DFT results

In the lab, BAs (F-43m) shows a density of 5.22 g/cm³ (zincblende, 300 K) and a = 4.777 Å (zinc blende, single crystal, 300 K, single-crystal XRD). cubic BAs was studied in r2SCAN meta-GGA, where its density equals 5.192 g/cm³, its mean distance to the nearest neighbour equals 2.073 Å, its lattice constant a equals 4.787 Å and its mean distance from the B site to its 4 nearest neighbours equals 2.073 Å. TlLu2S2I3 (Imm2) was studied in GGA-PBE, where its density equals 5.06 g/cm³, its energy above competing phases equals 43 meV/atom and its cohesive energy equals 4.00 eV/atom. Within r2SCAN meta-GGA, CsAgBr3 (cesium silver bromide) (Pm-3m) is found to have a density of 5.02 g/cm³, a cohesive energy of 2.61 eV/atom and a states at Fermi level of 0.28 per eV per atom. Within r2SCAN meta-GGA, TaFeB (tantalum iron boride) (P-62m) is found to have a density of 12.49 g/cm³, an energy above competing phases of 24 meV/atom, a cohesive energy of 6.84 eV/atom and a states at Fermi level of 0.48 per eV per atom. Within GGA-PBE, Ca4LaMg4In intermetallic (P4/m) is found to have a density of 2.77 g/cm³, an energy above competing phases of 24 meV/atom, a cohesive energy of 2.20 eV/atom and a states at Fermi level of 0.79 per eV per atom. TlTaCl6 (thallium tantalum chloride) (R-3) was studied in GGA-PBE, where its density equals 3.72 g/cm³, its energy above competing phases equals 12 meV/atom and its cohesive energy equals 3.69 eV/atom. In2BiSbTe4 (C2/m) was studied in GGA-PBEsol, where its density equals 7.071 g/cm³, its mean distance to the nearest neighbour equals 3.124 Å, its lattice constant a equals 14.88 Å, its lattice constant b equals 4.450 Å, its lattice constant c equals 7.709 Å and its β of the conventional cell equals 99.95 °. CoRuBe2 intermetallic (Fm-3m) was studied in r2SCAN meta-GGA, where its density equals 7.50 g/cm³, its cohesive energy equals 4.83 eV/atom and its states at Fermi level equals 0.69 per eV per atom. delafossite CuTaN2 (R-3m) was studied in GGA-PBE, where its density equals 8.99 g/cm³, its energy above competing phases equals 164 meV/atom and its cohesive energy equals 6.08 eV/atom. Experiment gives SiO2 (phase not stated) a density of 2.65 g/cm³ (crystalline) and a cohesive energy of 6.25 eV per atom (from heats of formation and atomization). Within r2SCAN meta-GGA, moganite (SiO2) is found to have a density of 2.63 g/cm³, an energy above competing phases of -388 meV/atom and a cohesive energy of 6.47 eV/atom. Within r2SCAN meta-GGA, ordered Na0.5Li2.5Sb (P4/mmm) is found to have a density of 3.35 g/cm³, an energy above competing phases of 11 meV/atom and a cohesive energy of 2.47 eV/atom. In experiments on CsInSnS4 (α, orthorhombic), the density is 3.848 g/cm³ (calculated from X-ray cell). Within GGA-PBE, CsInSnS4 (cesium indium tin sulfide) (P2_1/m) is found to have a density of 3.86 g/cm³ and a cohesive energy of 3.38 eV/atom. Mo2O3 (molybdenum oxide) (Ia-3) was studied in r2SCAN+U, where its density equals 6.41 g/cm³ and its energy above competing phases equals 86 meV/atom. Within GGA-PBEsol, TaVSi (P3m1) is found to have a density of 9.318 g/cm³, a mean distance to the nearest neighbour of 2.501 Å, a lattice constant a of 3.122 Å, a lattice constant c of 5.487 Å and a mean distance from the Si site to its 6 nearest neighbours of 2.528 Å. Within r2SCAN meta-GGA, KLaSn intermetallic (Pnma) is found to have a density of 4.19 g/cm³ and a cohesive energy of 3.20 eV/atom. Within r2SCAN+rVV10, RbTlNi3S4 (R3m) is found to have a density of 4.93 g/cm³, an energy above competing phases of 11 meV/atom and a cohesive energy of 4.03 eV/atom. V2BeB2 (vanadium beryllium boride) (Immm) was studied in r2SCAN meta-GGA, where its density equals 5.06 g/cm³, its energy above competing phases equals 36 meV/atom, its cohesive energy equals 5.81 eV/atom and its states at Fermi level equals 0.15 per eV per atom. La2Rh7 intermetallic (R-3m) was studied in r2SCAN meta-GGA, where its density equals 10.34 g/cm³, its energy above competing phases equals 10 meV/atom, its cohesive energy equals 5.59 eV/atom and its states at Fermi level equals 0.92 per eV per atom. In the lab, CsSrI3 (Cmcm) shows a density of 4.25 g/cm³ (single crystal, Eu-doped). CsSrI3 (cesium strontium iodide) (Cmcm) was studied in r2SCAN+rVV10, where its density equals 4.29 g/cm³ and its cohesive energy equals 3.33 eV/atom. VMnB8 (vanadium manganese boride) (P2/m) was studied in r2SCAN meta-GGA, where its density equals 4.30 g/cm³, its energy above competing phases equals 61 meV/atom, its cohesive energy equals 6.03 eV/atom and its states at Fermi level equals 0.14 per eV per atom. Within r2SCAN meta-GGA, KBaTiNbO6 (R3m) is found to have a density of 5.28 g/cm³ and a cohesive energy of 6.19 eV/atom. Within r2SCAN meta-GGA, RbGeH3 (Pnma) is found to have a density of 2.87 g/cm³, an energy above competing phases of -37 meV/atom and a cohesive energy of 2.52 eV/atom. Li3La3TlIn2 (P-62m) was studied in r2SCAN meta-GGA, where its density equals 5.80 g/cm³, its energy above competing phases equals 34 meV/atom, its cohesive energy equals 3.03 eV/atom and its states at Fermi level equals 1.04 per eV per atom. Within r2SCAN meta-GGA, FeGaF6 (iron gallium fluoride) (P2_1/c) is found to have a density of 4.12 g/cm³, an energy above competing phases of 6 meV/atom and a cohesive energy of 4.35 eV/atom. ThNi2Sn2 intermetallic (P4/nmm) was studied in r2SCAN meta-GGA, where its density equals 9.90 g/cm³, its energy above competing phases equals -3 meV/atom, its cohesive energy equals 4.85 eV/atom and its states at Fermi level equals 0.45 per eV per atom. SrLaPt2Sb2 (strontium lanthanum platinum antimonide) (P-6m2) was studied in GGA-PBEsol, where its density equals 9.33 g/cm³ and its states at Fermi level equals 0.45 per eV per atom. Within r2SCAN meta-GGA, Li3O3(O2)2 (Imm2) is found to have a density of 2.20 g/cm³, an energy above competing phases of 116 meV/atom, a cohesive energy of 3.27 eV/atom and a states at Fermi level of 0.24 per eV per atom. ScCl (scandium chloride) (R-3m) was studied in r2SCAN+rVV10, where its density equals 2.91 g/cm³, its energy above competing phases equals -5 meV/atom, its cohesive energy equals 4.50 eV/atom and its states at Fermi level equals 0.59 per eV per atom. LiGeI3 (P3m1) was studied in r2SCAN+rVV10, where its density equals 4.46 g/cm³, its energy above competing phases equals 48 meV/atom and its cohesive energy equals 2.69 eV/atom. AuSb8 (gold antimonide) (P-3m1) was studied in GGA-PBEsol, where its density equals 7.74 g/cm³ and its states at Fermi level equals 0.30 per eV per atom. Within r2SCAN+rVV10, KY2CuS4 (potassium yttrium copper sulfide) (Cmcm) is found to have a density of 3.79 g/cm³, an energy above competing phases of -23 meV/atom and a cohesive energy of 5.20 eV/atom. Within r2SCAN meta-GGA, beta-KSiH3 is found to have a density of 1.46 g/cm³ and a cohesive energy of 2.69 eV/atom.